{"compound": "Al2MgSiP4", "space_group": "Pmn2_1, no. 31", "method": "r²SCAN+rVV10", "LTC in the direction of easiest heat flow at room temperature from the phonon Boltzmann equation at the r2SCAN level [W m⁻¹ K⁻¹]": 34.81}
{"compound": "Al2CaAs2", "space_group": "R-3m, no. 166", "method": "DFT-r2SCAN", "LTC in the direction of easiest heat flow at room temperature from the phonon Boltzmann equation at the r2SCAN level [W m⁻¹ K⁻¹]": 14.77, "r2SCAN gain in phonon thermal conductivity at room temperature with all elements monoisotopic [%]": 0.56}
{"compound": "AlIn3P4", "space_group": "P-43m, no. 215", "method": "r²SCAN+rVV10", "LTC in the direction of easiest heat flow at room temperature from the phonon Boltzmann equation at the r2SCAN level [W m⁻¹ K⁻¹]": 37.70}
{"compound": "PdCa4O6", "space_group": "R-3c, no. 167", "method": "DFT-r2SCAN", "LTC in the direction of easiest heat flow at room temperature from the phonon Boltzmann equation at the r2SCAN level [W m⁻¹ K⁻¹]": 5.45}
{"compound": "InNaSe2", "space_group": "R-3m, no. 166", "method": "r²SCAN+rVV10", "LTC in the direction of easiest heat flow at room temperature from the phonon Boltzmann equation at the r2SCAN level [W m⁻¹ K⁻¹]": 2.68}
{"compound": "α-magnesium silver antimonide", "system": "temperature: 300", "method": "r²SCAN+rVV10", "LTC in the direction of easiest heat flow at room temperature from the phonon Boltzmann equation at the r2SCAN level [W m⁻¹ K⁻¹]": 0.57, "average lattice thermal conductivity κL at room temperature without isotope scattering (Boltzmann transport equation, r2SCAN) [W m⁻¹ K⁻¹]": 0.55, "relative weight of four-phonon processes in the scattering of heat-conducting phonons at room temperature (r2SCAN Boltzmann transport) [%]": 23.0, "cutoff MFP giving half of the total lattice thermal conductivity at room temperature by the BTE with the r2SCAN meta-GGA [nm]": 9.6, "κ_lat along the a axis at room temperature from the phonon Boltzmann equation in r2SCAN [W m⁻¹ K⁻¹]": 0.53, "κph(300 K) parallel to b from the Peierls–Boltzmann equation at the r²SCAN level [W m⁻¹ K⁻¹]": 0.53, "lab value": "thermal conductivity = 0.85 W/(m K) (300 K, less the electrons' part, fit to measured lattice thermal conductivity)"}
{"compound": "GaSi2As", "space_group": "I-42d, no. 122", "method": "r²SCAN+rVV10", "LTC in the direction of easiest heat flow at room temperature from the phonon Boltzmann equation at the r2SCAN level [W m⁻¹ K⁻¹]": 80.33, "κL enhancement of the isotopically pure crystal over natural abundance at room temperature in r2SCAN with van der Waals interactions [%]": 6.94}
{"compound": "Sn2Zn2As3P", "space_group": "C2, no. 5", "method": "r²SCAN+rVV10", "LTC in the direction of easiest heat flow at room temperature from the phonon Boltzmann equation at the r2SCAN level [W m⁻¹ K⁻¹]": 19.40, "κL enhancement of the isotopically pure crystal over natural abundance at room temperature in r2SCAN with van der Waals interactions [%]": 2.8}
{"compound": "Be2TeSe", "space_group": "P-4m2", "system": "temperature: 300, grain: 20", "method": "r²SCAN+rVV10", "LTC in the direction of easiest heat flow at room temperature from the phonon Boltzmann equation at the r2SCAN level [W m⁻¹ K⁻¹]": 54.06, "average lattice thermal conductivity κL at room temperature without isotope scattering (Boltzmann transport equation, r2SCAN) [W m⁻¹ K⁻¹]": 73.15, "relative weight of four-phonon processes in the scattering of heat-conducting phonons at room temperature (r2SCAN Boltzmann transport) [%]": 6.4, "cutoff MFP giving half of the total lattice thermal conductivity at room temperature by the BTE with the r2SCAN meta-GGA [nm]": 128.7, "κ_lat along the a axis at room temperature from the phonon Boltzmann equation in r2SCAN [W m⁻¹ K⁻¹]": 54.06, "κph(300 K) parallel to b from the Peierls–Boltzmann equation at the r²SCAN level [W m⁻¹ K⁻¹]": 54.06}
{"compound": "AlInCu2SeS3", "space_group": "P1, no. 1", "method": "DFT-r2SCAN", "LTC in the direction of easiest heat flow at room temperature from the phonon Boltzmann equation at the r2SCAN level [W m⁻¹ K⁻¹]": 5.95}
{"compound": "InAsO3", "space_group": "R3m", "method": "DFT-r2SCAN", "LTC in the direction of easiest heat flow at room temperature from the phonon Boltzmann equation at the r2SCAN level [W m⁻¹ K⁻¹]": 7.25}
{"compound": "In2Mg2Te5", "space_group": "P-3m1, no. 164", "method": "r²SCAN+rVV10", "LTC in the direction of easiest heat flow at room temperature from the phonon Boltzmann equation at the r2SCAN level [W m⁻¹ K⁻¹]": 2.20}